{"formula": "rhombohedral F6NiSc", "sg": "#148", "case": "P = 6 GPa", "xc": "DFT (r2SCAN)", "largest atomic spin magnetic moment [μ_B]": 2.246}
{"formula": "cubic Cs2I6U", "sg": "#225", "xc": "DFT-PBEsol", "largest atomic spin magnetic moment [μ_B]": 2.048}
{"formula": "triclinic F2NiO2", "sg": "#2", "case": "at the lattice parameters of PdO2F2", "xc": "rVV10", "largest atomic spin magnetic moment [μ_B]": 0.649}
{"formula": "Pb4SSe3", "sg": "Pmm2", "case": "neutral Pb vacancy (site 1 of 3), 32-atom cell", "xc": "DFT (r2SCAN)", "largest atomic spin magnetic moment [μ_B]": 0.000}
{"formula": "NaNiO2", "sg": "Pmmn", "case": "(010) surface, 6.8 Å film", "xc": "hybrid DFT (HSE06)", "remark": "doubtful: the run may have ended in a false, metastable or unconverged electronic or spin state", "largest atomic spin magnetic moment [μ_B]": 0.848}
{"formula": "tetragonal Mg7MnO8", "sg": "#123", "case": "-0.5% strain applied along the [110] axis", "xc": "DFT-PBEsol", "largest atomic spin magnetic moment [μ_B]": 4.369, "E_strained − E_unstrained [meV atom⁻¹]": 0.252, "uniaxial tensile stress (negative in compression) [GPa]": -1.462}
{"formula": "MnCr2SnO6", "sg": "R3", "xc": "r2SCAN+rVV10", "largest atomic spin magnetic moment [μ_B]": 4.255}
{"formula": "triclinic F4MnZn", "sg": "#2", "xc": "r2SCAN+rVV10", "remark": "not the ground state", "largest atomic spin magnetic moment [μ_B]": 4.421}
{"formula": "triclinic C14H22CuN4", "sg": "#2", "xc": "optB88-vdW+U", "largest atomic spin magnetic moment [μ_B]": 0.586}
{"formula": "cubic F6KRb2Ru", "sg": "#225", "xc": "r2SCAN+SOC", "largest atomic spin magnetic moment [μ_B]": 0.821, "largest magnitude of the atomic orbital moment μL [μ_B]": 0.377}
{"formula": "monoclinic Ba2O3V", "sg": "#12", "xc": "HISS", "largest atomic spin magnetic moment [μ_B]": 2.495}
{"formula": "In2V2O7", "sg": "C2/m", "case": "(110) surface, 15.4 Å film", "xc": "vdW-DF-cx", "largest atomic spin magnetic moment [μ_B]": 0.895}
{"formula": "tetragonal EuGeLi2S4", "sg": "#121", "case": "-0.75% (100) biaxial strain", "xc": "hybrid DFT (HSE06)", "largest atomic spin magnetic moment [μ_B]": 6.711}
{"formula": "monoclinic Cl3Cu", "sg": "#12", "case": "-1.2% strain applied along the [001] axis", "xc": "HISS", "largest atomic spin magnetic moment [μ_B]": 0.826}
{"formula": "NaFe2BiO6", "sg": "R3", "xc": "DFT (r2SCAN)", "largest atomic spin magnetic moment [μ_B]": 3.684}
{"formula": "tetragonal In5Sc4Ti", "sg": "#123", "xc": "DFT (r2SCAN)", "largest atomic spin magnetic moment [μ_B]": 0.611}
{"formula": "trigonal Re2S3Te5V2", "sg": "#156", "case": "at the lattice parameters of Mo2Re2S3Te5", "xc": "hybrid DFT (HSE06)", "remark": "doubtful", "largest atomic spin magnetic moment [μ_B]": 1.528}
{"formula": "hexagonal Mo3Ni2O8", "sg": "#186", "xc": "hybrid DFT (HSE06)", "remark": "doubtful: a label or description may not fit the structure that was computed", "largest atomic spin magnetic moment [μ_B]": 1.723, "lab value": "ordered moment 1.47 μB (hexagonal, polar honeycomb M2Mo3O8 type, single crystal, for Ni, 2 K, single-crystal neutron diffraction)"}
{"formula": "FeSn2TaO8", "sg": "Immm", "xc": "r2SCAN-L", "remark": "not the ground state", "largest atomic spin magnetic moment [μ_B]": 4.031}
{"formula": "rhombohedral Cr2NiO6Sn", "sg": "#146", "case": "-1.5% (11-20) biaxial strain", "xc": "DFT (r2SCAN)", "largest atomic spin magnetic moment [μ_B]": 2.895, "E_strained − E_unstrained [meV atom⁻¹]": 5.487, "average in-plane stress (tensile positive) [GPa]": -5.434}
{"formula": "cubic AlCoMn2", "sg": "#216", "case": "applied [110]–[001] shear of +4.5%", "xc": "PBEsol+SOC", "remark": "doubtful: the result may owe much to the strain of another method's geometry", "largest atomic spin magnetic moment [μ_B]": 3.029, "largest magnitude of the atomic orbital moment μL [μ_B]": 0.059}
{"formula": "trigonal AgCl6NiRh", "sg": "#162", "xc": "M05-2X", "largest atomic spin magnetic moment [μ_B]": 1.734}
{"formula": "Al3BN2P2", "sg": "P-4m2", "case": "neutral N vacancy, 64-atom cell", "xc": "DFT (LDA)", "remark": "doubtful: the result may have an error that comes from the set-up or the analysis", "largest atomic spin magnetic moment [μ_B]": 0.062}
{"formula": "ZrV3S5Te3", "sg": "P3m1", "xc": "HSE06+D3(BJ)", "largest atomic spin magnetic moment [μ_B]": 1.403}